DFT results

Hf₃SbTa [C2/m] by r²SCAN -> PDOS(EF) of hafnium 5d orbitals per eV per atom of Hf 0.86, PDOS(EF) of tantalum 5d orbitals per eV per atom of Ta 0.77, PDOS(EF) of antimony 5s orbitals per eV per atom of Sb 0.028, PDOS(EF) of antimony 5p orbitals per eV per atom of Sb 0.11
C₁₀H₈ClMnN₃O₂ [P-1] by r²SCAN + spin-orbit coupling -> anisotropy constant K 0.043 MJ/m³, magnetic anisotropy ΔE 0.071 meV per magnetic atom
BaNb3S6 [P-62m] by r²SCAN -> compression modulus 62 GPa
Cr₂S₃ (chromium(III) sulfide) [P-1] by r²SCAN -> energy above the convex hull 16 meV per atom, E_coh per atom 4.20 eV/atom, crystallographic density Dx 3.90 g/cm3 [experiment: Cr2S3 (phase not stated): cohesive energy 4.05 eV per atom (heats of formation), density 3.8 g/cm³]
Rh₄Sc₃Ti [P4/mmm] by r²SCAN -> free-carrier plasma energy without interband screening 3.92 eV, minimum Drude plasma frequency over polarization directions 3.60 eV, lowest plasmon excitation energy 10.85 eV, plasmonic quality factor −ε1/ε2 at 633 nm 0.18, total solar absorptance of an opaque surface 44 %, daylight transmission at 10 nm thickness 39 %
SrZn3 [Pnma] by r²SCAN -> CIELAB lightness L* 85, color coordinate a* -1, CIELAB b* 5, chroma C* 5
MgS₂Se₂Zn₃ [Fmm2], keeping the MgCd₃S₂Se₂ lattice by GGA-PBEsol -> lowest ω_opt(Γ) (< 0 if imaginary) 75.98 cm-1
Ba₂FeO₆Sc [Fm-3m] by r²SCAN+U and HSE06 -> highest polar LO phonon frequency 658 cm-1
AlGa₂Ni₈ [Immm] by r²SCAN + spin-orbit coupling -> anisotropy constant K 0.35 MJ/m³, magnetic anisotropy ΔE 0.035 meV per magnetic atom, spin magnetization 0.18 T
SrZn3Ga2 [P6/mmm], neutral Zn vacancy, 36-atom cell by r²SCAN -> electronic density of states near the Fermi level (within about 0.4 eV) 0.312 states/eV per atom
Ga₄Sb₂SeSn [I-42m], mobile electrons by HSE06 + spin-orbit coupling -> S at carrier concentration 1e+18 cm⁻³ and T = 300 K -241 uV/K, S at carrier concentration 1e+19 cm⁻³ and T = 300 K -129 uV/K, S at carrier concentration 1e+20 cm⁻³ and T = 300 K -47 uV/K
Ga₄La₂Y [Immm] by r²SCAN -> real part of the dielectric constant at a wavelength of 633 nm 3.6, imaginary dielectric function ε2(633 nm) 18
Br₈Cs₃K₄Rb [R-3m] by r²SCAN+rVV10 -> effective hole mass parallel to the ab plane 3.9 m_0, hole effective mass along the c axis 3.7 m_0
Se₈Sr₆Zr [Fm-3m] by G0W0@r²SCAN (with r²SCAN's spin-orbit coupling added) -> calculated min. direct gap (G0W0, incl. SOC) 3.36 eV, calculated minimum direct gap minus fundamental gap from G0W0 with spin-orbit coupling 0.00 eV
Na₃AlH₆ (sodium aluminum hexahydride) [P2₁/c], (010) slab, top layer H, then H, from the bulk band edges by HSE -> VBM depth below vacuum 5.69 eV
BrSeZn [P2/m] by r²SCAN+rVV10 shifted to the HSE06 gap -> refractive index extrapolated to infinite wavelength 2.19, optical permittivity ε_opt 4.78, refractive index n (λ = 589 nm) 2.28, long-wavelength Δn 0.197, birefringence (λ = 589 nm) 0.228, photon energy hν at the 1 per micron onset of direct absorption 2.80 eV
CuSe [F-43m], no spin by r²SCAN+rVV10 -> atomic volume 19.9 Å³/atom [experiment: CuSe (P63/mmc): volume 19.31 Å³/atom (diffraction)]
AlFeMnW [F-43m], (001)-plane biaxial strain: +1% by SevenNet-0 (machine-learned potential) -> lowest ω_opt(Γ) (< 0 if imaginary) 138.2 cm-1
BaRh₂Si₉ [C2/c] by GGA-PBEsol -> calculated energy band gap 0.08 eV
As₂Ru₃Ti₂ [R3m], at 300 kelvin by r²SCAN -> ω at 50% κph accumulation 93 cm-1, ω at 90% κph accumulation 183 cm-1
F-43m InSb(111)A on Fm-3m ZrO2(111) by r²SCAN+rVV10 -> ideal work of separation 0.44 J/m^2, minimum atom–atom distance between film and substrate 2.39 Å
Ni4Pd [Immm] by r²SCAN (remark: metallic, and in good metals electrons carry most of the heat) -> B/G 2.32, longitudinal speed of sound 5.75 km/s, transverse wave speed cT 3.01 km/s, Debye velocity 3.36 km/s, Debye temperature TD 443 K, glass limit of κ_lat 1.3 W/mK
CaLaPt4In2 [P-6m2] by r²SCAN -> absorption cross section per unit volume of a small sphere in water from 400 to 700 nm 23 μm²/μm³, absorption cross section per unit volume of a small sphere in water from 700 to 1350 nm 5.2 μm²/μm³
AgAl₆La₂Si₄ [R-3m] by r²SCAN -> nearest-neighbour Al–Si distance 2.52 Å, nearest-neighbour Ag–Al distance 2.57 Å, nearest-neighbour La–Si distance 3.10 Å
zinc blende ZnS [F-43m], Ca interstitial migration, +2 charge state by r²SCAN -> migration barrier for 3D percolation 0.80 eV
zircon-type scandium arsenate [I4₁/amd] by r²SCAN -> stiffness coefficient c11 271 GPa, stiffness coefficient c12 60.4 GPa, stiffness coefficient c13 117 GPa, stiffness coefficient c33 367 GPa, stiffness coefficient c44 86.8 GPa, stiffness coefficient c66 36.4 GPa
Ba₆S₅Te [C2/m] by r²SCAN+rVV10 -> n-type DOS effective mass 1.1 m_0, Nc at 300 K 2.7e+19 per cm³, gap to the next-higher conduction band 0.47 eV, hole effective mass mh* 1.1 m_0, hole DOS effective mass 1.7 m_0, NV (300 K) 5.7e+19 per cm³
A15 trichromium silicide by rVV10 -> net magnetization 0.00 μB per atom
Ag₂CuTe₄V [P-42m], mobile electrons by r²SCAN + spin-orbit coupling (remark: The undoped crystal's own electrons and holes change the coefficient by 10 μV/K or more up to 10¹⁹ per cm³ at 600 K and up to 10²⁰ at 900 K, and the second set's often at heavier doping and lower temperature too. Those values, of which some even have their sign reversed, hang on the gap, and on giving electrons and holes the same relaxation time. r2SCAN usually makes a gap too narrow) -> S at carrier concentration 1e+18 cm⁻³ and T = 300 K -708 uV/K, S at carrier concentration 1e+19 cm⁻³ and T = 300 K -510 uV/K, S at carrier concentration 1e+20 cm⁻³ and T = 300 K -313 uV/K, S at carrier concentration 1e+21 cm⁻³ and T = 300 K -134 uV/K
monoclinic gallium(III) sulfide by r²SCAN -> stiffness coefficient c44 26.1 GPa, stiffness coefficient c55 24.8 GPa, stiffness coefficient c66 28.8 GPa, stiffness coefficient c15 8.8 GPa, stiffness coefficient c25 -10.4 GPa, stiffness coefficient c35 -4.0 GPa
Ti4Pd2Zn [R-3m] by r²SCAN -> electric field gradient Vzz at Pd 1.61 ×10²¹ V/m², EFG asymmetry parameter η at the Pd site 0.00, size of the Pd NMR quadrupolar coupling CQ 25.7 MHz, highest zero-field quadrupole resonance frequency of the Pd nuclei 7.71 MHz, electric field gradient Vzz at Zn -0.24 ×10²¹ V/m², EFG asymmetry parameter η at the Zn site 0.00
AlAuSe₄Sn [I-4] by GGA-PBEsol -> lowest ω_opt(Γ) (< 0 if imaginary) 28.47 cm-1